Calculated properties

* CaTiO3 [Cmcm]: r2SCAN meta-GGA volume 11 Å³ per atom [experiment: CaTiO3 (Pnma): volume 11.18 Å³/atom (298 K, diffraction)]
* Ga3W2Se7 [P-6]: HSE06+D3 volume 22 Å³ per atom